r2SCAN+rVV10 predicts that Rb2CuVS4 (Fddd) has an isochoric heat capacity (50 K) of 69.6 J/(mol K), an isochoric heat capacity (100 K) of 120.0 J/(mol K), an isochoric heat capacity (200 K) of 164.0 J/(mol K), an isochoric heat capacity (298 K) of 180.8 J/(mol K), an isochoric heat capacity (600 K) of 194.4 J/(mol K) and an isochoric heat capacity (1000 K) of 197.6 J/(mol K).
r2SCAN+rVV10 predicts that Ca2BaSe3 (P-3m1) has an isochoric heat capacity (50 K) of 56.4 J/(mol K), an isochoric heat capacity (100 K) of 109.8 J/(mol K), an isochoric heat capacity (200 K) of 138.0 J/(mol K), an isochoric heat capacity (298 K) of 144.0 J/(mol K), an isochoric heat capacity (600 K) of 148.2 J/(mol K) and an isochoric heat capacity (1000 K) of 149.4 J/(mol K).
r2SCAN+U gives FeZnBi2O6 (R3) an isochoric heat capacity (50 K) of 44 J/(mol K), an isochoric heat capacity (100 K) of 102 J/(mol K), an isochoric heat capacity (200 K) of 178 J/(mol K), an isochoric heat capacity (298 K) of 210 J/(mol K), an isochoric heat capacity (600 K) of 238 J/(mol K) and an isochoric heat capacity (1000 K) of 245 J/(mol K).
DFT-r2SCAN predicts that BaSrSiO4 (P212121) has an isochoric heat capacity (50 K) of 31.5 J/(mol K), an isochoric heat capacity (100 K) of 71.4 J/(mol K), an isochoric heat capacity (200 K) of 110.6 J/(mol K), an isochoric heat capacity (298 K) of 132.3 J/(mol K), an isochoric heat capacity (600 K) of 159.6 J/(mol K) and an isochoric heat capacity (1000 K) of 168.7 J/(mol K).
DFT-r2SCAN predicts that ordered W0.75Mo0.25 (Immm) has an isochoric heat capacity (50 K) of 5.3 J/(mol K), an isochoric heat capacity (100 K) of 15.2 J/(mol K), an isochoric heat capacity (200 K) of 21.8 J/(mol K), an isochoric heat capacity (298 K) of 23.5 J/(mol K), an isochoric heat capacity (600 K) of 24.6 J/(mol K) and an isochoric heat capacity (1000 K) of 24.8 J/(mol K).
DFT-r2SCAN predicts that MnNaAs (P4/nmm) has an isochoric heat capacity (50 K) of 21.3 J/(mol K), an isochoric heat capacity (100 K) of 49.8 J/(mol K), an isochoric heat capacity (200 K) of 66.9 J/(mol K), an isochoric heat capacity (298 K) of 71.1 J/(mol K), an isochoric heat capacity (600 K) of 73.8 J/(mol K) and an isochoric heat capacity (1000 K) of 74.4 J/(mol K).
DFT-r2SCAN predicts that Ba7AlB6O18 (R-3) has an isochoric heat capacity (50 K) of 144 J/(mol K), an isochoric heat capacity (100 K) of 298 J/(mol K), an isochoric heat capacity (200 K) of 464 J/(mol K), an isochoric heat capacity (298 K) of 560 J/(mol K), an isochoric heat capacity (600 K) of 701 J/(mol K) and an isochoric heat capacity (1000 K) of 758 J/(mol K).
DFT-r2SCAN predicts that Ru2Th (Fd-3m) has an isochoric heat capacity (50 K) of 37.5 J/(mol K), an isochoric heat capacity (100 K) of 60.0 J/(mol K), an isochoric heat capacity (200 K) of 70.5 J/(mol K), an isochoric heat capacity (298 K) of 72.9 J/(mol K), an isochoric heat capacity (600 K) of 74.4 J/(mol K) and an isochoric heat capacity (1000 K) of 74.7 J/(mol K).
r2SCAN+U predicts that InFeBi2O6 (R3) has an isochoric heat capacity (50 K) of 45 J/(mol K), an isochoric heat capacity (100 K) of 100 J/(mol K), an isochoric heat capacity (200 K) of 174 J/(mol K), an isochoric heat capacity (298 K) of 207 J/(mol K), an isochoric heat capacity (600 K) of 237 J/(mol K) and an isochoric heat capacity (1000 K) of 245 J/(mol K).
r2SCAN+rVV10 gives KLiHfCl6 (P-31c) an isochoric heat capacity (50 K) of 80.1 J/(mol K), an isochoric heat capacity (100 K) of 144.9 J/(mol K), an isochoric heat capacity (200 K) of 195.3 J/(mol K), an isochoric heat capacity (298 K) of 210.6 J/(mol K), an isochoric heat capacity (600 K) of 220.5 J/(mol K) and an isochoric heat capacity (1000 K) of 223.2 J/(mol K).
DFT-r2SCAN predicts that Ti3FeS6 (P-31c) has an isochoric heat capacity (50 K) of 43 J/(mol K), an isochoric heat capacity (100 K) of 119 J/(mol K), an isochoric heat capacity (200 K) of 198 J/(mol K), an isochoric heat capacity (298 K) of 224 J/(mol K), an isochoric heat capacity (600 K) of 243 J/(mol K) and an isochoric heat capacity (1000 K) of 247 J/(mol K).
DFT-r2SCAN gives BiP3O9 (P21/c) an isochoric heat capacity (50 K) of 43 J/(mol K), an isochoric heat capacity (100 K) of 92 J/(mol K), an isochoric heat capacity (200 K) of 162 J/(mol K), an isochoric heat capacity (298 K) of 207 J/(mol K), an isochoric heat capacity (600 K) of 276 J/(mol K) and an isochoric heat capacity (1000 K) of 304 J/(mol K).
DFT-r2SCAN predicts that MoCa3N3 (Cmcm) has an isochoric heat capacity (50 K) of 18.9 J/(mol K), an isochoric heat capacity (100 K) of 67.2 J/(mol K), an isochoric heat capacity (200 K) of 121.8 J/(mol K), an isochoric heat capacity (298 K) of 144.9 J/(mol K), an isochoric heat capacity (600 K) of 165.9 J/(mol K) and an isochoric heat capacity (1000 K) of 171.5 J/(mol K).
DFT-r2SCAN predicts that Ir2HfBa3O9 (P63/mmc) has an isochoric heat capacity (50 K) of 69 J/(mol K), an isochoric heat capacity (100 K) of 153 J/(mol K), an isochoric heat capacity (200 K) of 253 J/(mol K), an isochoric heat capacity (298 K) of 303 J/(mol K), an isochoric heat capacity (600 K) of 352 J/(mol K) and an isochoric heat capacity (1000 K) of 366 J/(mol K).
DFT-r2SCAN gives CrHfSi (Pnma) an isochoric heat capacity (50 K) of 14.7 J/(mol K), an isochoric heat capacity (100 K) of 36.9 J/(mol K), an isochoric heat capacity (200 K) of 59.1 J/(mol K), an isochoric heat capacity (298 K) of 66.9 J/(mol K), an isochoric heat capacity (600 K) of 72.6 J/(mol K) and an isochoric heat capacity (1000 K) of 74.1 J/(mol K).
r2SCAN+rVV10 predicts that indium monotelluride (InTe) (P-6m2) has an isochoric heat capacity (50 K) of 25.8 J/(mol K), an isochoric heat capacity (100 K) of 40.0 J/(mol K), an isochoric heat capacity (200 K) of 47.0 J/(mol K), an isochoric heat capacity (298 K) of 48.6 J/(mol K), an isochoric heat capacity (600 K) of 49.6 J/(mol K) and an isochoric heat capacity (1000 K) of 49.8 J/(mol K). As measured, InTe (I4/mcm) has a heat capacity of 50.68 J/(mol K) (298.15 K, adiabatic calorimetry).
DFT-r2SCAN predicts that HfAu (P4/nmm) has an isochoric heat capacity (50 K) of 24.0 J/(mol K), an isochoric heat capacity (100 K) of 40.4 J/(mol K), an isochoric heat capacity (200 K) of 47.2 J/(mol K), an isochoric heat capacity (298 K) of 48.6 J/(mol K), an isochoric heat capacity (600 K) of 49.6 J/(mol K) and an isochoric heat capacity (1000 K) of 49.8 J/(mol K).
r2SCAN+rVV10 predicts that Sr3B2Se6 (C2/c) has an isochoric heat capacity (50 K) of 104 J/(mol K), an isochoric heat capacity (100 K) of 176 J/(mol K), an isochoric heat capacity (200 K) of 223 J/(mol K), an isochoric heat capacity (298 K) of 243 J/(mol K), an isochoric heat capacity (600 K) of 264 J/(mol K) and an isochoric heat capacity (1000 K) of 271 J/(mol K).
r2SCAN+U predicts that Ni3Ba2O8 (C2/m) has an isochoric heat capacity (50 K) of 39 J/(mol K), an isochoric heat capacity (100 K) of 92 J/(mol K), an isochoric heat capacity (200 K) of 186 J/(mol K), an isochoric heat capacity (298 K) of 242 J/(mol K), an isochoric heat capacity (600 K) of 299 J/(mol K) and an isochoric heat capacity (1000 K) of 315 J/(mol K).
r2SCAN+U gives FeMnLiO4 (Imma) an isochoric heat capacity (50 K) of 8.4 J/(mol K), an isochoric heat capacity (100 K) of 33.6 J/(mol K), an isochoric heat capacity (200 K) of 92.4 J/(mol K), an isochoric heat capacity (298 K) of 126.7 J/(mol K), an isochoric heat capacity (600 K) of 160.3 J/(mol K) and an isochoric heat capacity (1000 K) of 169.4 J/(mol K).
DFT-r2SCAN predicts that Be2MgSe3 (Cc) has an isochoric heat capacity (50 K) of 28.8 J/(mol K), an isochoric heat capacity (100 K) of 64.8 J/(mol K), an isochoric heat capacity (200 K) of 107.4 J/(mol K), an isochoric heat capacity (298 K) of 126.6 J/(mol K), an isochoric heat capacity (600 K) of 142.8 J/(mol K) and an isochoric heat capacity (1000 K) of 147.0 J/(mol K).
DFT-r2SCAN gives AlIrMnTa (F-43m) an isochoric heat capacity (50 K) of 16.0 J/(mol K), an isochoric heat capacity (100 K) of 49.2 J/(mol K), an isochoric heat capacity (200 K) of 80.4 J/(mol K), an isochoric heat capacity (298 K) of 90.0 J/(mol K), an isochoric heat capacity (600 K) of 97.2 J/(mol K) and an isochoric heat capacity (1000 K) of 98.8 J/(mol K).
r2SCAN+rVV10 gives GeAsS (Pnna) an isochoric heat capacity (50 K) of 20.1 J/(mol K), an isochoric heat capacity (100 K) of 40.8 J/(mol K), an isochoric heat capacity (200 K) of 60.9 J/(mol K), an isochoric heat capacity (298 K) of 67.8 J/(mol K), an isochoric heat capacity (600 K) of 72.9 J/(mol K) and an isochoric heat capacity (1000 K) of 74.1 J/(mol K).
DFT-r2SCAN gives VCoGe (F-43m) an isochoric heat capacity (50 K) of 7.8 J/(mol K), an isochoric heat capacity (100 K) of 31.5 J/(mol K), an isochoric heat capacity (200 K) of 57.9 J/(mol K), an isochoric heat capacity (298 K) of 66.6 J/(mol K), an isochoric heat capacity (600 K) of 72.6 J/(mol K) and an isochoric heat capacity (1000 K) of 74.1 J/(mol K).